r2SCAN+rVV10 predicts that the (001) surface of monoclinic silicon(IV) sulfide in No. 14 (outermost layer 2 S, subsurface S, from the bulk band edges) has a VBM depth below vacuum of 6.68 eV.
r2SCAN+rVV10 gives InGa2UCl8 in P2/m a convex hull distance ΔE<sub>hull</sub> of 206 meV atom⁻¹, an E<sub>coh</sub> of 3.49 eV atom⁻¹, a ρ of 3.37 g/cm3 and an energy of formation including the spin-orbit interaction of -1.400 eV atom⁻¹.
r2SCAN+D4 gives rhombohedral HgZn<sub>4</sub>Te<sub>5</sub> in No. 160 a volume of 29.5 A^3/atom.
DFT (r2SCAN) predicts that triclinic Y<sub>11</sub>Nb<sub>3</sub>O<sub>24</sub> in No. 1 (remark: signs depend on the cell's orientation) has a Pockels coefficient r<sub>31</sub> of -1.19 pm/V, a Pockels coefficient r<sub>42</sub> of -0.93 pm/V, a Pockels coefficient r<sub>12</sub> of 0.74 pm/V, a Pockels coefficient r<sub>63</sub> of -0.68 pm/V, a Pockels coefficient r<sub>52</sub> of -0.67 pm/V and a Pockels coefficient r<sub>13</sub> of 0.63 pm/V.
r2SCAN+U gives CsUBr6 in R-3m a magnetic moment of 0.00 μ_B/atom.
r2SCAN shifted to the HSE06 gap with spin–orbit coupling predicts that orthorhombic SrCaMgBi<sub>2</sub> in No. 36 has a theoretical blueshift of the absorption onset from the bandgap of 0.50 eV, a direct-transition absorption onset at α = 10 × 10⁴ cm⁻¹ of 1.71 eV, an optical absorption coefficient for vertical transitions at a wavelength of 589 nm of 23 per μm and an ideal solar cell efficiency η (thickness L = 0.5 μm, direct absorption) of 1.4 %.
DFT (r2SCAN) gives hexagonal Ta₂ZnB in P6₃/mmc a volume of 15.0 A^3/atom.
DFT (r2SCAN) predicts that trigonal BaGaNpO<sub>6</sub> in No. 149 has an ab-plane hole mass of 8.2 m_0 and a hole effective mass along the c axis of 2.5 m_0.
hybrid DFT (HSE06) gives Sr2CdAsSb in Cmc21 (+1% biaxial strain in the (010) plane) a lattice parameter a of 4.634 Å, a unit-cell parameter b of 17.00 Å, a unit-cell parameter c of 8.116 Å, a ρ of 5.030 g/cm3, a mean distance to the closest neighbouring atom of 2.943 Å and a minimum distance from Cd to its nearest neighbors of 2.753 Å.
r2SCAN+U predicts that monoclinic SrCr(PO<sub>4</sub>)<sub>2</sub> in No. 12 has a mean Bader effective charge Q<sub>B</sub> of Sr of 1.73 e, a mean Bader effective charge Q<sub>B</sub> of Cr of 2.18 e, a mean Bader effective charge Q<sub>B</sub> of P of 3.88 e and a mean Bader effective charge Q<sub>B</sub> of O of -1.46 e.
DFT (r2SCAN) predicts that the v<sub>Al</sub><sup>0</sup> defect (next to 9 Al and 2 Mn) in orthorhombic MnCoAl<sub>12</sub> in No. 38 (28-atom cell, μ<sub>i</sub> = μ<sub>i</sub>(pure element)) has a defect formation enthalpy ΔH<sub>f</sub> of 1.63 eV.
r2SCAN+rVV10 gives I-copper tungsten sulfide a lattice vibrational free energy at 50 K of 41 meV atom⁻¹, a lattice vibrational free energy at 100 K of 38 meV atom⁻¹, a lattice vibrational free energy at 200 K of 21 meV atom⁻¹, a lattice vibrational free energy at 298 K of -5 meV atom⁻¹, a lattice vibrational free energy at 600 K of -127 meV atom⁻¹ and a lattice vibrational free energy at 1000 K of -346 meV atom⁻¹.
hybrid DFT (HSE06) predicts that tetragonal LaPdAlGe<sub>2</sub> in No. 119 has a theoretical band gap E<sub>g</sub> of 0.00 eV.
DFT (r2SCAN) predicts that tetragonal NbMoAl<sub>6</sub> in No. 123 has a CIELAB lightness L* of 77, a CIE 1976 a* coordinate of 0.00, a CIELAB b* of -2 and a C*<sub>ab</sub> of 2.
DFT (r2SCAN) gives cubic LaRuGa<sub>3</sub> in No. 221 an intensity reflection coefficient at 450 nm of 50 %, an intensity reflection coefficient at 550 nm of 54 %, an intensity reflection coefficient at 633 nm of 53 % and an intensity reflection coefficient at 650 nm of 52 %.
r2SCAN+rVV10 predicts that the (130) surface of KSr4GaAs2Te3 in P42/m has an E<sub>surf</sub> of 0.49 J/m^2.
r2SCAN+rVV10 gives BiTeCl in P63mc (at 600 K) a Λ<sub>median</sub> of heat-carrying phonons of 11 nm, a median v<sub>g</sub> of heat-carrying phonons of 1.4 km s⁻¹ and a κ-weighted median phonon relaxation time of 8.5 ps.
strained cells' levels (r2SCAN, without spin-orbit coupling) predicts that orthorhombic AgZnGaS<sub>3</sub> in No. 20 (temperature: 600, bands: hse06, carriers: holes, doping: 19) has a deformation potential constant for holes of 1.9 eV.
DFT (PBEsol) predicts that tetragonal Rh<sub>2</sub>Co<sub>3</sub> in No. 139 (P = 6 GPa) has a lattice parameter a of 2.579 Å, a unit-cell parameter c of 17.23 Å, a ρ of 11.09 g/cm3, a mean distance to the closest neighbouring atom of 2.462 Å, a minimum distance from Rh to its nearest neighbors of 2.546 Å and a maximum distance from Rh to its first-shell neighbors of 2.651 Å.
revPBE gives orthorhombic Th<sub>2</sub>Se<sub>5</sub> in No. 60 a lattice parameter a of 8.063 Å, a unit-cell parameter b of 10.827 Å and a unit-cell parameter c of 8.070 Å. In experiments on Th2Se5 (Pbcn), a = 7.922, b = 10.716, c = 7.938 Å (diffraction, on the paper's own axes).
r2SCAN with HSE06 band edges predicts that the N<sub>O</sub> defect in tetragonal Mg<sub>3</sub>ZnO<sub>4</sub> in No. 123 (Wyckoff position 1d (0.5, 0.5, 0.5)) has an emission linewidth at 300 K for electron capture by the 0 charge state of 0.61 eV.
r2SCAN+rVV10 gives Fm-3m TiN(100) on Pnma SrCaSi(100) (remark: this method failed a lab check: work of separation) an ideal work of separation of 0.659 J/m^2.
hybrid DFT (HSE06) gives Pd3Cu in Pmm2 a lowest optical phonon frequency at Γ (imaginary shown as negative) of 79.32 1/cm.
r2SCAN with HSE06's opening gives a-SiO<sub>2</sub>/largely crystalline HfO<sub>2</sub> with a dipole layer of mixed oxide, 75% Ce plus 25% Ga (remark: a learned potential made the glass) a theoretical band gap of the slab of 2.706 eV.
DFT (r2SCAN) predicts that recoil-free γ-ray resonance absorption by tin-119 in cubic V<sub>6</sub>CoSn in No. 200 has a δ(Sn) relative to CaSnO<sub>3</sub> or SnO<sub>2</sub> of 1.51 mm/s, a Mössbauer quadrupole splitting of tin of 0.06 mm/s, a V<sub>zz</sub> at the Sn nucleus of -0.61 ×10²¹ V/m² and a η<sub>Q</sub>(Sn) of 0.85.
DFT (r2SCAN) predicts that triclinic Ca<sub>2</sub>MnN<sub>3</sub> in No. 2 has an electron effective mass of 2.40 m_0.
DFT (r2SCAN) gives hexagonal Mg<sub>3</sub>RhIr<sub>2</sub>Sn<sub>3</sub> in No. 189 a tin 5p occupation number per atom of 3.0 and an occupied Sn 5p band centre relative to E<sub>F</sub> of -3.64 eV.
DFT (r2SCAN) gives CsKPtF6 in P-31c a convex hull distance ΔE<sub>hull</sub> of 48 meV atom⁻¹, an E<sub>coh</sub> of 3.73 eV atom⁻¹, a ρ of 4.00 g/cm3 and an energy of formation including the spin-orbit interaction of -2.362 eV atom⁻¹.
a photodiode's simulation (drift-diffusion, with HSE06's gap and AMSET on r2SCAN's bands) predicts that orthorhombic ScAl<sub>3</sub>N<sub>4</sub> in No. 38 has a bandwidth × quantum efficiency of 0.00 GHz and a QE (λ = 670 nm) of 0.00 %.
MACE-MPA-0 (machine-learned potential) gives tetragonal InAl<sub>4</sub>Sb<sub>5</sub> in No. 82 a lowest optical phonon frequency at Γ (imaginary shown as negative) of 66.14 1/cm.
DFT (r2SCAN) gives trigonal Li<sub>6</sub>U<sub>2</sub>ZrN<sub>6</sub> in No. 162 a theoretical band gap with SOC of 0.00 eV.
DFT (r2SCAN) predicts that orthorhombic TiFe<sub>2</sub>B<sub>4</sub> in No. 71 has a DOS at the Fermi level of 0.33 per eV per atom.